KICl2 (R-3m), in the unit cell of RbICl2
functional: PET-OMat-S (machine-learned potential)
lowest zone-centre optic mode frequency (negative when imaginary): -31.75 cm^-1

HfTaW2C4 (Cmmm)
functional: SevenNet-l3i5 (machine-learned potential)
lowest zone-centre optic mode frequency (negative when imaginary): -83.51 cm^-1

Cs2ZnSnTe4 (I-42m)
functional: vdW-DF-C09
lowest zone-centre optic mode frequency (negative when imaginary): 30.36 cm^-1

Ca2Cu2PAs (P-6m2), [1-100] axis strained uniaxially by +1.6%
functional: r2SCAN
lowest zone-centre optic mode frequency (negative when imaginary): 89.38 cm^-1

Cd3Zn3S4Se2 (P3m1)
functional: PET-MAD-S 1.6 (machine-learned potential)
lowest zone-centre optic mode frequency (negative when imaginary): 27.46 cm^-1
direction-averaged lattice contribution to the thermal conductivity at room temperature: 6.994 W m⁻¹ K⁻¹
lattice contribution to the thermal conductivity normal to the c axis at room temperature: 7.495 W m⁻¹ K⁻¹
lattice thermal conductivity in the c direction at room temperature: 5.992 W m⁻¹ K⁻¹
Tr(κL)/3 at room temperature with zero isotopic mass variance: 7.255 W m⁻¹ K⁻¹

Ba4BiTaO8 (Cmmm)
functional: r2SCAN
lowest zone-centre optic mode frequency (negative when imaginary): -94.96 cm^-1
mean high-frequency relative permittivity: 4.544
polarization-averaged long-wavelength refractive index: 2.132

YScGa2N4 (P4mm)
functional: r2SCAN
lowest zone-centre optic mode frequency (negative when imaginary): -244.9 cm^-1

Rh3Sn (I4/mmm), (100)-plane biaxial strain: -3%
functional: HSE06
lowest zone-centre optic mode frequency (negative when imaginary): -36.46 cm^-1

Ta2WB2 (P4/mbm)
functional: PET-MAD-S 1.6 (machine-learned potential)
lowest zone-centre optic mode frequency (negative when imaginary): 134.1 cm^-1

CsZnTlF4 (I4mm)
functional: HSE06
lowest zone-centre optic mode frequency (negative when imaginary): 28.25 cm^-1

chalcopyrite ZnSiP2
functional: PBEsol
lowest zone-centre optic mode frequency (negative when imaginary): 101.5 cm^-1
direction-averaged lattice contribution to the thermal conductivity at room temperature: 26.87 W m⁻¹ K⁻¹
lattice contribution to the thermal conductivity normal to the c axis at room temperature: 26.21 W m⁻¹ K⁻¹
lattice thermal conductivity in the c direction at room temperature: 28.19 W m⁻¹ K⁻¹
Tr(κL)/3 at room temperature with zero isotopic mass variance: 27.85 W m⁻¹ K⁻¹

Bi2O2Se (I4/mmm), [100] axis strained uniaxially by -1%
functional: PBEsol
lowest zone-centre optic mode frequency (negative when imaginary): 53.76 cm^-1
direction-averaged lattice contribution to the thermal conductivity at room temperature: 2.751 W m⁻¹ K⁻¹
lattice contribution to the thermal conductivity normal to the c axis at room temperature: 3.320 W m⁻¹ K⁻¹
lattice thermal conductivity in the c direction at room temperature: 1.613 W m⁻¹ K⁻¹
Tr(κL)/3 at room temperature with zero isotopic mass variance: 2.772 W m⁻¹ K⁻¹
experimental value: unstrained Bi2O2Se (I4/mmm): thermal conductivity = 1 W/(m K) (polycrystal, 295 K, measured total); unstrained Bi2O2Se (I4/mmm): thermal conductivity = 1.74 W/(m K) (single crystal, in the basal plane, 300 K, frequency-domain thermoreflectance), thermal conductivity = 0.92 W/(m K) (single crystal, along c, 300 K, frequency-domain thermoreflectance)